{"formula": "Sr2Ca2Mg", "sg": "#139", "xc": "DFT-r2SCAN", "bulk modulus K [GPa]": 17}
{"formula": "C10H7Br2NO2", "sg": "#2", "xc": "r2SCAN+rVV10", "bulk modulus K [GPa]": 13}
{"formula": "Hf5Co4Rh", "sg": "#123", "xc": "DFT-r2SCAN", "bulk modulus K [GPa]": 159}
{"formula": "Sc5IrGa2", "sg": "#139", "case": "fixed Ti5IrGa2 cell", "xc": "MACE-MPA-0 (machine-learned potential)", "bulk modulus K [GPa]": 181}
{"formula": "MgHfIrZn", "sg": "F-43m", "xc": "DFT-PBEsol", "bulk modulus K [GPa]": 145}
{"formula": "NaN3", "sg": "C2/m", "xc": "DFT-r2SCAN", "bulk modulus K [GPa]": 26, "experiment": "bulk modulus 17.56 GPa (equation of state)"}
{"formula": "Y2Zr2O7", "sg": "C2/m", "xc": "DFT-r2SCAN", "bulk modulus K [GPa]": 106}
{"formula": "ordered Na0.8Li0.2H", "sg": "#71", "xc": "DFT-r2SCAN", "bulk modulus K [GPa]": 26}
{"formula": "ScRh2In", "sg": "#123", "xc": "DFT-r2SCAN", "bulk modulus K [GPa]": 164}
{"formula": "MnCoNiCd", "sg": "#216", "xc": "PET-OMat-S (machine-learned potential)", "bulk modulus K [GPa]": 137}
{"formula": "BeSnAsP", "sg": "#24", "xc": "DFT-r2SCAN", "bulk modulus K [GPa]": 73}
{"formula": "Y3MoC3", "sg": "#63", "xc": "DFT-r2SCAN", "bulk modulus K [GPa]": 122}
{"formula": "La3Fe2Si2N3", "sg": "#139", "xc": "DFT-r2SCAN", "bulk modulus K [GPa]": 135}
{"formula": "palmierite-type Sr3(PO4)2", "xc": "DFT-PBEsol", "bulk modulus K [GPa]": 95, "experiment": "bulk modulus 89.5 GPa (powder, room-temperature synchrotron XRD in multianvil press to 20 GPa)"}
{"formula": "V6FeNi", "sg": "#200", "xc": "DFT-r2SCAN", "bulk modulus K [GPa]": 199}
{"formula": "RbUO3Cl", "sg": "#11", "xc": "DFT-r2SCAN", "bulk modulus K [GPa]": 26}
{"formula": "Rb3NiH6", "sg": "#225", "xc": "BLYP", "bulk modulus K [GPa]": 17}
{"formula": "CdTl2SnPo4", "sg": "#121", "xc": "r2SCAN+rVV10", "bulk modulus K [GPa]": 26}
{"formula": "Ba4Fe2Se4I5", "sg": "#87", "xc": "DFT-r2SCAN", "bulk modulus K [GPa]": 27}
{"formula": "AuI", "sg": "P42/ncm", "xc": "r2SCAN+rVV10", "bulk modulus K [GPa]": 18, "experiment": "bulk modulus 18.1 GPa (295 K, synchrotron powder XRD in a diamond-anvil cell to 3.3 GPa)"}
{"formula": "La4GaSi3", "sg": "Pmm2", "xc": "DFT-r2SCAN", "bulk modulus K [GPa]": 64}
{"formula": "brannerite-type CdV2O6", "xc": "DFT-r2SCAN", "bulk modulus K [GPa]": 84}
{"formula": "La3InSn4", "sg": "#42", "xc": "DFT-r2SCAN", "bulk modulus K [GPa]": 56}
{"formula": "LaPdAuZn", "sg": "#160", "xc": "DFT-PBEsol", "bulk modulus K [GPa]": 91}